Computed values

Within HSE06, MgMoO3(SeO3) (space group P213) is found to have a magnetic moment of 0.0 μB per atom.
Within r2SCAN+rVV10, LiAsH2 (space group C2) is found to have a magnetic moment of 0.0 μB per atom.
Within r2SCAN+rVV10, CaBiO2I (space group P21/m) is found to have a magnetic moment of 0.0 μB per atom.
chromium nickel phosphide (CrNiP) (space group P-62m) was studied in r²SCAN, where its magnetic moment equals 1.0 μB per atom. Experiment gives CrNiP (Pnma) a saturation moment per atom of 0.272 μB (polycrystal, 4.2 K, SQUID magnetometry).
Within PBEsol, sodium aluminum silicide (NaAlSi3) (space group I4mm) is found to have a magnetic moment of 0.0 μB per atom.
LiHfPtTl (space group F-43m) was studied in r2SCAN+rVV10, where its magnetic moment equals 0.0 μB per atom.
Within r²SCAN, hafnium vanadium sulfide (HfV2S4) (space group Pmna) is found to have a magnetic moment of 0.0 μB per atom.
zinc iron scandium oxide (Zn4FeScO7) (space group R3m) was studied in r2SCAN+U, where its magnetic moment equals 0.0 μB per atom.
cesium manganese tin telluride (Cs2MnSnTe4) (space group Fddd) was studied in r2SCAN+rVV10, where its magnetic moment equals 0.0 μB per atom.
calcium aluminum thorium oxide (CaAl2ThO6) (space group I-42m) was studied in r²SCAN, where its magnetic moment equals 0.0 μB per atom.
Within r²SCAN, CuGe2P3 (space group Imm2) is found to have a magnetic moment of 0.0 μB per atom.
Within r²SCAN, intermetallic SrAgPb (space group P-6m2) is found to have a magnetic moment of 0.0 μB per atom.
PtCuAl3 (space group P3m1) was studied in PBE, where its magnetic moment equals 0.0 μB per atom.
Within PBEsol, cesium vanadium tin antimonide (CsV3Sn3Sb2) (space group P3m1) is found to have a magnetic moment of 0.0 μB per atom.
strontium gadolinium aluminum oxide (SrGd2Al2O7) (space group I4/mmm) was studied in r2SCANh, where its magnetic moment equals 0.0 μB per atom.
bismuth nickel iron oxide (Bi7Ni2Fe3O18) (space group P3) was studied in r2SCAN+U, where its magnetic moment equals 0.0 μB per atom.